First-principles data

K2NpTe4Y (P2/m, no. 10) by HSE06 -> calculated band gap Eg 1.8 eV
Cd3SSeTe (C222_1, no. 20) by revPBE0 -> calculated band gap Eg 2.1 eV
Ni4Sc2Si4Y (Immm, no. 71) by r²SCAN -> calculated band gap Eg 0.0 eV
IrLi4O5 (I4/m, no. 87) by HSE06 -> calculated band gap Eg 1.9 eV
YSc3C2Se2 (P3m1) by HSE06 -> calculated band gap Eg 0.2 eV
GeKPrS4 (P2_1, no. 4) by r²SCAN+rVV10 (remark: 4f levels left out) -> calculated band gap Eg 2.7 eV
CaMoO4 (C2/m, no. 12) by HSE06 -> calculated band gap Eg 5.5 eV [experimental value: CaMoO4 (I41/a): band gap 3.87 eV (powder, optical band gap)]
AlO6Ti3 (P2/c, no. 13) by r²SCAN -> calculated band gap Eg 0.0 eV
Sc4IrAl3 (Pmmm) by r²SCAN -> calculated band gap Eg 0.0 eV
GaPSe4 (I-4, no. 82) by HSE06 -> calculated band gap Eg 2.2 eV
Ca2SnSe2S (Imm2) by TASK -> calculated band gap Eg 1.9 eV
Cs3UF7 (Cm) by HSE06 -> calculated band gap Eg 3.7 eV
Ba2Np3S8 (C2/m) by HSE06 -> calculated band gap Eg 2.2 eV
Na3Cu3P2S8 (P1) by HSEsol -> calculated band gap Eg 3.1 eV
NRhSr2 (P4/mmm, no. 123) by HSE06 -> calculated band gap Eg 0.0 eV
BaCsF6In (Imma, no. 74) by HSE06 -> calculated band gap Eg 6.7 eV
BiSb5Sr8 (I-4, no. 82) by HSE06 -> calculated band gap Eg 0.0 eV
Zr3(AsO4)4(O2)2 (P-1) by HSE06 -> calculated band gap Eg 3.1 eV
Fr4O5Te (I4) by HSE06 -> calculated band gap Eg 3.1 eV
Ag2Zn3 (I4/mmm, no. 139) by r²SCAN -> calculated band gap Eg 0.0 eV
AlBN2 (R3m, no. 160), uniaxially strained by -0.75% along [0001] by HSE06 -> calculated band gap Eg 4.3 eV
TlRu2O8 (C2/m) by HSE06 -> calculated band gap Eg 0.0 eV
ZnIn2VO6 (P1) by HSE06 -> calculated band gap Eg 2.8 eV
CuMg30O32V (P4/mmm, no. 123) by r²SCAN+U -> calculated band gap Eg 0.0 eV
Hg3(AsO4)Cl (P213) by HSE06 -> calculated band gap Eg 3.3 eV
ordered Rb0.5Na0.5TlBr0.5Cl1.5 (Pm, no. 6) by RS-DDH -> calculated band gap Eg 5.3 eV
luzonite-type In3GaAs4 (P-43m) by GW (G0W0@HSE06) -> calculated band gap Eg 0.7 eV [experimental value: In3GaAs4 (alloy, F-43m): band gap 0.57 eV (13 K, photoluminescence)]
LaAuZn2Al (Imm2) by LDA -> calculated band gap Eg 0.0 eV
NaBaP3O9 (P212121), on the r2SCAN structure by HISS -> calculated band gap Eg 8.5 eV
AuNi3Zn2 (P4/mmm, no. 123) by optPBE-vdW -> calculated band gap Eg 0.0 eV
O7Sc2Ti2 (Fd-3m, no. 227) by DD-r²SCANH -> calculated band gap Eg 4.3 eV
Ag3Br4H (P2_1, no. 4) by HSE06 -> calculated band gap Eg 2.3 eV